Calculated properties

According to DFT (r2SCAN), Ta substituting for Zr in Sc2ZrAl6 (P6/mmm) (1 in 6) has a density of states within about 0.4 eV of the Fermi level of 0.360 states/eV per atom. At the MACE-MPA-0 (machine-learned potential) level, NiInCu2 intermetallic (I-4m2) shows a shear modulus (Hill average) of 33.32 GPa, a Young's modulus (Hill average) of 91.74 GPa, an elastic constant C11 of 159.4 GPa, an elastic constant C12 of 89.69 GPa, an elastic constant C13 of 121.1 GPa and an elastic constant C33 of 134.7 GPa. According to r²SCAN+rVV10, the manganese iron selenide MnFeSe2 (P-4m2) has a distance to the next valence band of its spin of 0.01 eV. At the DFT (r2SCAN) level, Hf4Al3SiC7 (P3m1) shows a resistivity times mean free path of 45.0 10⁻¹⁶ Ω m², a resistivity times mean free path, along the best axis of 30.1 10⁻¹⁶ Ω m² and a spin polarisation of the current, negative for the minority spin of 0.00 %. At the DFT (r2SCAN) level, TiSe2 (C2/m) shows a volume of 25.7 Å³ per atom. Experiment gives TiSe2 (P-3m1) a volume of 21.60 Å³/atom (diffraction). According to PET-OMat-S (machine-learned potential), TiRu2IrAl2 intermetallic (Cmmm) has a formation energy of -0.85 eV per atom. At the PET-MAD-S 1.6+D3(BJ) (machine-learned potential) level, SnPtS2Se2 (C2/m) (-1.6% [001] uniaxial strain) shows an energy relative to the unstrained cell of 2.213 meV/atom and a uniaxial stress, positive in tension of -1.918 GPa. At the r²SCAN+rVV10 level, C6H4CuN4O2 (P21/c) shows a shear modulus of 8.0 GPa, a Young's modulus of 21.4 GPa, a Poisson ratio of 0.34, a density of 2.15 g/cm³, a hydrostatic bulk modulus of 21.5 GPa and a universal anisotropy index of 3.9. At the r²SCAN+U level, TiSi2O6 (C2) shows a volume of 14.3 Å³ per atom. At the DFT (r2SCAN) level, the barium cobalt phosphide Ba2Co5P4 (C2/m) shows a field gradient Vzz (Ba) of 6.87 ×10²¹ V/m², a field gradient's asymmetry (Ba) of 0.90, a quadrupole coupling size (Ba) of 39.2 MHz and a highest NQR line (Ba) of 22.1 MHz. At the DFT (r2SCAN) level, Cu2CdSiSTe2Se (Cm) (+3.6% [100]/[010] shear strain) shows an energy relative to the unstrained cell of 1.559 meV/atom and a shear stress of 0.574 GPa. At the r²SCAN+rVV10 level, ordered K1.5Na0.5AgAs (Pm) shows a hole mass (along c) of 1.6 m_e, a hole mass (along b) of 1.8 m_e and a hole mass (normal to the bc plane) of 3.4 m_e. According to BEEF-vdW, Ni2ZrAl intermetallic (Fm-3m) has a formation energy of -0.62 eV per atom. According to hybrid DFT (HSE06), ordered K0.5Rb0.5AlS2 (Pm) has a theoretical band gap of 4.17 eV. At the DFT (r2SCAN) level, La2Pd4ZnGa3 intermetallic (P-4m2) shows a permittivity at 633 nm (ε1) of -7.2 and a permittivity at 633 nm (ε2) of 14. At the DFT (r2SCAN) level, YZrGa3 intermetallic (Cmcm) shows a reflectance (450 nm) of 42 %, a reflectance (550 nm) of 46 %, a reflectance (633 nm) of 49 % and a reflectance (650 nm) of 49 %. According to DFT (r2SCAN), Cu3Zn4Al intermetallic (C2/m) has a theoretical band gap of 0.00 eV. At the r²SCAN+rVV10 level, a nanosheet of manganese tin sulfide Mn2SnS6 (C2/m) (1 monolayer) shows a cleavage energy of 0.29 J/m². According to r²SCAN+rVV10, C23H34O3 (P1) has a bulk modulus of 14 GPa. According to DFT (r2SCAN), the lithium yttrium bismuth telluride Li2YBiTe4 (P2/m) has a lowest optical phonon at the zone centre (negative if imaginary) of 34.20 cm⁻¹. According to DFT (r2SCAN), CaMgAu2 intermetallic (R-3m) has a bulk modulus of 48 GPa. According to HSE06 + spin-orbit coupling, the indium arsenide/Al0.6875Ga0.3125As0.5Sb0.5 heterojunction, coherently strained to (001)-oriented InP has an electron barrier from the first layer into the second of 1.21 eV, a hole barrier from the first layer into the second of 0.0323 eV, a theoretical first layer's gap of 0.319 eV and a theoretical second layer's gap of 1.56 eV. At the DFT (r2SCAN) level, a neutral Sc-on-Al antisite in Sc3PtGa2Al3 (P-62m) (27-atom cell) (remark: doubtful: the average over energy may be far from the value at the Fermi level itself, and can even change the other way) shows a density of states within about 0.4 eV of the Fermi level of 0.319 states/eV per atom. At the DFT (r2SCAN) level, Y6NS5 (C2/m) shows a bulk modulus of 101 GPa. At the SevenNet-0 (machine-learned potential) level, V4CrMo3 intermetallic (Fmmm) (remark: doubtful: it relaxed to a cell whose proportions differ from the given one's by over 8%) shows a volume of 14.2 Å³ per atom. At the hybrid DFT (HSE06) level, Y2Au2Sn intermetallic (Immm) shows a volume of 23.8 Å³ per atom. According to r²SCAN+rVV10 with HSE06 band edges, rhombohedral RbNdO2 (10-14)/cubic gallium arsenide (110) (remark: 4f levels left out) has a valence offset (film less substrate) of -1.88 eV and a conduction offset (film less substrate) of 1.60 eV. At the hybrid DFT (HSE06) level, Al on Si's site in ZrSiO4 (I41/amd) (remark: further charges may be stable) shows a zero phonon line (electron capture at charge 0) of 5.82 eV, a relaxation energy (electron capture at charge 0) of 1.36 eV, a mean phonon energy (electron capture at charge 0) of 63 meV, a lower bound on the Huang Rhys factor (electron capture at charge 0) of 21.8, a classical barrier to nonradiative capture (electron capture at charge 0) of 3.64 eV and an emission peak if radiative (electron capture at charge 0) of 4.45 eV. According to PET-OMat-S (machine-learned potential), ordered InP0.125As0.875 (R3m) has a lowest optical phonon at the zone centre (negative if imaginary) of 22.64 cm⁻¹, a mean lattice thermal conductivity at 300 K of 16.50 W/(m K), a lattice thermal conductivity across the c axis at 300 K of 16.93 W/(m K), a lattice thermal conductivity along the c axis at 300 K of 15.65 W/(m K) and a mean lattice thermal conductivity at 300 K with a single isotope of each element of 16.52 W/(m K). According to DFT (r2SCAN), a (112) slab of SrAu2Al2 intermetallic (P4/nmm) (terminated by AuAl over Sr2Au2Al2) has an outer atoms move out from slab middle (Au) of -0.45 Å and an outer atoms move out from slab middle (Al) of -0.05 Å. According to PBEsol+DMFT, a nanosheet of manganese gallium selenide Mn2Ga2Se5 (2L, parallel, top-layer Se over bottom-layer Ga) has a largest lasting moment of a d shell in the paramagnet of 4.481 μB and a largest instantaneous moment of a d shell of 4.526 μB. According to DFT (r2SCAN), the (100) surface of L10 NiCu (P4/mmm) (ending in Ni over Cu) has a work function of 4.11 eV.